Simulation summary

| compound | symmetry | case | functional | result | experiment |
|---|---|---|---|---|---|
| AgAl | I4_1/amd | - | PBEsol | lattice constant a 3.978 Å; lattice constant c 8.214 Å; density 6.891 g/cm³; mean distance to the nearest neighbour 2.813 Å | - |
| tetragonal LaC2 | - | - | r2SCAN | lattice constant a 3.954 Å; lattice constant c 6.574 Å; density 5.264 g/cm³; mean distance to the nearest neighbour 1.739 Å; shortest distance from C to its first shell of neighbours 1.287 Å; longest distance from C to its first shell of neighbours 1.287 Å | a = 3.935, c = 6.571 Å (α, tetragonal CaC2 type), density 5.35 g/cm³ (α, tetragonal, X-ray) |
| Fe3AlH | Pm-3m | Cd substituting for Al, 14.3% Cd | PBEsol | lattice constant a 3.668 Å; mean distance from the doped site to its 12 nearest neighbours 2.644 Å; change in volume per atom 1.595 % | - |
| zinc-blende BP | F-43m | -2.4% uniaxial strain along [111] | PBEsol | lattice constant a 4.492 Å; density 3.063 g/cm³; mean distance to the nearest neighbour 1.925 Å; shortest distance from B to its first shell of neighbours 1.925 Å; longest distance from B to its first shell of neighbours 1.952 Å; mean transverse strain 0.250 % | unstrained BP (cubic, F-43m): density 2.97 g/cm³ (theoretical density); unstrained BP (zincblende, F-43m): a = 4.538 Å (298 K) |
| famatinite Cu3SbS4 | - | under 4 GPa | PBEsol | lattice constant a 5.262 Å; lattice constant c 10.48 Å; density 5.045 g/cm³; mean distance to the nearest neighbour 2.253 Å; shortest distance from S to its first shell of neighbours 2.226 Å; longest distance from S to its first shell of neighbours 2.433 Å | Cu3SbS4 (I-42m) at ambient pressure: a = 5.391, c = 10.763 Å (diffraction); Cu3SbS4 (famatinite, I-42m) at ambient pressure: density 4.66 g/cm³ |
| zinc-blende BSb | - | - | PBEsol | lattice constant a 5.234 Å; density 6.143 g/cm³; mean distance to the nearest neighbour 2.266 Å; mean distance from Sb to its 4 nearest neighbours 2.266 Å | - |
| wurtzite AlN | P6_3mc | -2% (0001) biaxial strain | PBEsol | lattice constant a 3.051 Å; lattice constant c 5.039 Å; density 3.352 g/cm³; mean distance to the nearest neighbour 1.869 Å; shortest distance from Al to its first shell of neighbours 1.869 Å; longest distance from Al to its first shell of neighbours 1.895 Å | unstrained AlN (P63mc): density 3.257 g/cm³; unstrained AlN (wurtzite, P63mc): a = 3.11, c = 4.97 Å |
| rock-salt RbBr | - | - | PBEsol | lattice constant a 6.848 Å; density 3.420 g/cm³; mean distance to the nearest neighbour 3.424 Å; mean distance from Rb to its 6 nearest neighbours 3.424 Å | a = 6.85 Å (rock-salt, 298 K), density 3.35 g/cm³ (face-centred cubic) |
| L11 PtCu | R-3m | ε_[0001] = +3%, uniaxial | PBEsol | lattice constant a 2.685 Å; lattice constant c 13.07 Å; density 15.79 g/cm³; mean distance to the nearest neighbour 2.674 Å; shortest distance from Cu to its first shell of neighbours 2.674 Å; longest distance from Cu to its first shell of neighbours 2.685 Å | unstrained PtCu (hongshiite, R-3m): density 15.63 g/cm³; unstrained PtCu (L1_1 (rhombohedral, ordered), R-3m): a = 2.7, c = 12.9 Å |
| ZB GaAs | - | +3% (111) biaxial strain | PBEsol | lattice constant a 5.778 Å; density 4.987 g/cm³; mean distance to the nearest neighbour 2.468 Å; shortest distance from Ga to its first shell of neighbours 2.468 Å; longest distance from Ga to its first shell of neighbours 2.513 Å; strain normal to the (111) plane -1.422 % | unstrained GaAs (zincblende, F-43m): a = 5.66 Å (298 K), density 5.32 g/cm³ (300 K) |
| γ-CuBr | - | under 2 GPa | PBEsol | lattice constant a 5.527 Å; density 5.643 g/cm³; mean distance to the nearest neighbour 2.393 Å; shortest distance from Cu to its first shell of neighbours 2.393 Å; longest distance from Cu to its first shell of neighbours 2.393 Å; change in volume -3.259 % | CuBr (F-43m) at ambient pressure: density 5.05 g/cm³; CuBr (γ, F-43m) at ambient pressure: a = 5.69 Å (298 K) |
| ordered Sn0.5Si0.5O2 | Cmmm | N incorporated on the O sublattice (4-fold site), 25% N doping | r2SCAN | lattice constant a 6.293 Å; lattice constant b 6.528 Å; lattice constant c 2.991 Å; mean distance from the doped site to its 4 nearest neighbours 2.063 Å; change in volume per atom 3.637 % | - |
| ordered Mo0.5W0.5O3 | P4mm | +1.5% (001) biaxial strain | r2SCAN | lattice constant a 5.376 Å; lattice constant c 3.957 Å; density 5.456 g/cm³; mean distance to the nearest neighbour 1.826 Å; shortest distance from O to its first shell of neighbours 1.712 Å; longest distance from O to its first shell of neighbours 1.920 Å | - |
| alpha-B | R-3m | - | PBEsol | lattice constant a 4.873 Å; lattice constant c 12.49 Å; density 2.516 g/cm³; mean distance to the nearest neighbour 1.720 Å; shortest distance from B to its first shell of neighbours 1.666 Å; longest distance from B to its first shell of neighbours 1.987 Å | a = 4.908, c = 12.567 Å (α-rhombohedral, hexagonal cell); B (phase not stated): density 2.3 g/cm³ (293 K) |
| TiYAl2O6 | P4/mmm | at 20 GPa | PBEsol | lattice constant a 3.552 Å; lattice constant c 7.063 Å; density 5.343 g/cm³; mean distance to the nearest neighbour 1.909 Å | - |
| BeZnS2 | P-4m2 | - | PBEsol | lattice constant a 3.584 Å; lattice constant c 5.151 Å; density 3.475 g/cm³; mean distance to the nearest neighbour 2.168 Å; shortest distance from Zn to its first shell of neighbours 2.294 Å; longest distance from Zn to its first shell of neighbours 2.294 Å | - |
| WSeTe | - | 2D sheet, bilayer, 180° twist, Se above a hollow site | rVV10 | lattice constant a 3.473 Å; mean distance to the nearest neighbour 2.646 Å; height between the outermost atoms 10.49 Å; spacing of the two layers' centres 6.963 Å | - |
| B1 CaSe | - | under 1.5 GPa | PBEsol | lattice constant a 5.810 Å; density 4.032 g/cm³; mean distance to the nearest neighbour 2.905 Å; shortest distance from Se to its first shell of neighbours 2.905 Å; longest distance from Se to its first shell of neighbours 2.905 Å; change in volume -2.656 % | CaSe (Fm-3m) at ambient pressure: density 3.82 g/cm³; CaSe (rock salt, Fm-3m) at ambient pressure: a = 5.924 Å |
| Hf2ZrBC2 | P3m1 | - | PBE | lattice constant a 3.315 Å; lattice constant c 8.323 Å | - |
| HgMn3Te4 | P-3m1 | ferromagnetically ordered | PBE | lattice constant a 4.091 Å; lattice constant c 14.46 Å; density 6.940 g/cm³; mean distance to the nearest neighbour 2.868 Å | - |
| hexagonal close-packed Os | - | - | PBEsol | lattice constant a 2.728 Å; lattice constant c 4.310 Å; density 22.75 g/cm³; mean distance to the nearest neighbour 2.669 Å; shortest distance from Os to its first shell of neighbours 2.669 Å; longest distance from Os to its first shell of neighbours 2.728 Å | a = 2.74, c = 4.33 Å (hexagonal), density 22.5 g/cm³ (hcp, 293 K) |
| MnCoPt3Pd3 | P-4m2 | ε_[001] = -3.6%, uniaxial | PBE | lattice constant a 3.955 Å; lattice constant c 7.536 Å; density 14.35 g/cm³; mean distance to the nearest neighbour 2.721 Å; shortest distance from Mn to its first shell of neighbours 2.750 Å; longest distance from Mn to its first shell of neighbours 2.797 Å | - |
| InGaAlAs3 | Imm2 | - | PBE | lattice constant a 4.160 Å; lattice constant b 4.166 Å; lattice constant c 17.68 Å; density 4.729 g/cm³; mean distance to the nearest neighbour 2.525 Å; shortest distance between two atoms 2.494 Å | - |
| 2H-SnS2 | P-3m1 | +0.8% biaxial strain in the (0001) plane | PBE+D3(BJ) | lattice constant a 3.697 Å; lattice constant c 5.741 Å; density 4.467 g/cm³; mean distance to the nearest neighbour 2.591 Å; shortest distance from S to its first shell of neighbours 2.591 Å; longest distance from S to its first shell of neighbours 2.591 Å | unstrained SnS2 (CdI2 type, P-3m1): a = 3.646, c = 5.88 Å; unstrained SnS2 (hexagonal, P-3m1): density 4.5 g/cm³ |